Computed values

compound & symmetry & case & experimental value & method & remark & result \\
\hline
K$_2$MgH$_4$ & #139 & Cu-for-Mg substitution (Cu$_{\mathrm{Mg}}$) & - & r2SCAN with HSE06 band edges & further charges may be stable & (+3/+2) charge transition level above the VBM 0.63 eV; (+3/+2) charge transition level below the CBM 3.88 eV; (+2/+1) charge transition level above the VBM 0.74 eV; (+2/+1) charge transition level below the CBM 3.78 eV; (+1/0) charge transition level above the VBM 2.42 eV; (+1/0) charge transition level below the CBM 2.09 eV \\
MoNi4 on Ge(110) & - & - & - & r2SCAN with HSE06 band edges & this method failed its lab check & Schottky barrier height for electrons 0.57 eV; Schottky barrier height for holes 0.08 eV \\
Ta2Cr3Al & R-3m & - & - & DFT-r2SCAN & - & interband part of Im ε(ω) at a photon energy of 0.5 eV 66; interband part of Im ε(ω) at a photon energy of 0.75 eV 52; interband part of Im ε(ω) at a photon energy of 1 eV 45; interband part of Im ε(ω) at a photon energy of 1.25 eV 42; interband part of Im ε(ω) at a photon energy of 1.5 eV 37; interband part of Im ε(ω) at a photon energy of 2 eV 31 \\
amorphous 63.3In$_2$O$_3$–13SnO$_2$–23.7ZnO (mol%) & - & - & - & r2SCAN+rVV10 & a learned potential made the glass; this method failed its lab check; its conductivities tend to be low & κ$_{AF}$(100 K) 0.460 W/mK; κ$_{AF}$(150 K) 0.605 W/mK; κ$_{AF}$(200 K) 0.706 W/mK; κ$_{AF}$(250 K) 0.774 W/mK; κ$_{AF}$(400 K) 0.875 W/mK; κ$_{AF}$(500 K) 0.905 W/mK \\
Pa$\bar{3}$ PdAs$_2$(110)/I4$_1$/amd CaCrO$_4$(101) stack & - & - & - & r2SCAN+rVV10 & this method failed a lab check: work of separation & work of separation 0.42 J/m2 \\
KIn$_2$AcI$_6$ & #146 & - & - & r2SCAN+rVV10 & - & minimum Ac–I interatomic distance 3.25 Å; minimum In–I interatomic distance 3.43 Å; minimum K–I interatomic distance 3.43 Å \\
MgSiP$_2$ & #33 & (010) surface, top layer P, then MgSi, from the bulk band edges & - & DFT-r2SCAN & - & valence band maximum below the vacuum level 5.57 eV \\
K$_2$VAs$_2$ & #72 & - & - & r2SCAN+rVV10 & - & hole effective mass along the c axis 0.11 m0 \\
BaCuFeF7 & Cc & - & volume = 13.19 Å³/atom (diffraction) & r2SCAN+U & - & mean atomic volume 13.2 A^3/atom \\
scheelite-type ScVO$_4$ & #88 & - & - & DFT-r2SCAN & - & size of the V NMR quadrupolar coupling C$_Q$ 8.37 MHz; frequency of the uppermost V NQR line 1.79 MHz; principal EFG component V$_{zz}$ at the O site 3.18 ×10²¹ V/m²; η$_Q$(O) 0.73; size of the O NMR quadrupolar coupling C$_Q$ 1.97 MHz; frequency of the uppermost O NQR line 0.545 MHz \\
I4/mmm Bi$_2$O$_2$Te(101)/P$\bar{3}$m1 La$_2$O$_3$(01$\bar{1}$1) heterojunction & - & - & - & r2SCAN+rVV10 with HSE06 band edges & - & VBM of Bi$_2$O$_2$Te relative to La$_2$O$_3$ 2.32 eV \\
Ag(PF$_6$)$_2$ & #2 & - & - & r2SCAN+rVV10 & - & bulk modulus 24 GPa \\
Pm$\bar{3}$m HfIr$_3$(111)/P6$_3$mc AlN(11$\bar{2}$0) stack & - & - & - & r2SCAN+rVV10 & - & shortest nearest-neighbor distance across the interface 2.14 Å; dipole-induced potential shift at the interface 0.658 eV \\
LiNbO$_2$ & #194 & - & - & PBEsol+DMFT & - & largest long-lived d-shell local moment in the paramagnetic state 0.000 μ_B; largest instantaneous d-shell moment m$_{inst}$ 1.510 μ_B \\
MoTeSe & #164 & - & - & rev-vdW-DF2 & - & magnetization M 0.00 μB/atom \\
Cr2(PO4)3 & R-3c & - & - & r2SCAN+U & - & centroid of the phonon DOS 476 cm⁻¹; Debye temperature from the mean lattice vibrational frequency 913 K; largest phonon band gap 211 cm⁻¹; zero-point energy correction 88.5 meV per atom; specific isochoric heat capacity c$_v$ at T = 298 K 0.721 J g⁻¹ K⁻¹ \\
LaInS$_3$ & #62 & Mg-for-La substitution (Mg$_{\mathrm{La}}$), in the growth that favours it most & - & r2SCAN with HSE06 band edges & - & formation energy for E$_F$ in the middle of the band gap 1.22 eV \\
ε-InSe & #187 & - & band gap = 1.31 eV (4 K, near-band-edge photoluminescence peak) & DFT-HSE06 & - & theoretical minimum vertical gap between the valence and conduction bands 1.15 eV \\
Cs2SnHgBr6 & R-3 & - & - & mBEEF & - & directionally averaged hole effective mass (harmonic mean) 0.448 m0 \\
TaMo15 & Pm-3m & Nb substituting for Mo (site 2 of 4), 1 in 30 & - & r2SCAN+SOC & doubtful: it includes the strain energy of another functional's geometry & substitution energy E$_{sub}$ -0.41 eV \\
LaCuGa4 & Cmcm & - & - & DFT-r2SCAN & - & size of the Cu NMR quadrupolar coupling C$_Q$ 2.65 MHz; frequency of the uppermost Cu NQR line 1.36 MHz \\
NaTlZnCl$_4$ & #11 & - & - & r2SCAN+rVV10 & - & formation energy relative to the convex hull 20 meV per atom; cohesive energy 3.06 eV per atom; ρ$_{calc}$ 3.99 g/cm^3; heat of formation with spin-orbit effects included -1.544 eV per atom \\
Ti$_2$Ni$_3$Pd$_3$ & #47 & - & - & DFT-r2SCAN & - & unscreened plasma frequency 2.28 eV; rms Fermi velocity ⟨v_F²⟩^(1/2) 3.21 ×10⁵ m/s; resistivity–mean free path product (ρλ) 36.5 ×10⁻¹⁶ Ω m²; smallest intraband plasma frequency 2.17 eV; ħω_p (max) 2.42 eV; ρ$_{0λ}$ along the best axis 35.7 ×10⁻¹⁶ Ω m² \\
V$_4$Zn$_5$ & #139 & (101) surface, top layer half a layer of V$_2$Zn, then VZn$_2$ & - & DFT-r2SCAN & - & E$_{surf}$ 1.92 J/m2 \\